{"formula": "CaBe2Ge2-type SrPd2Sb2", "case": "(001) surface, outermost layer half a plane of Sr, subsurface Pd", "xc": "r2SCAN", "work function [eV]": 1.89}
{"formula": "Heusler Co2MnSi", "sg": "Fm-3m", "xc": "RPBE", "E_f [eV/atom]": -0.43, "experiment": "formation enthalpy -169.6 kJ/mol (powder, 298 K, high-temperature direct synthesis calorimetry)"}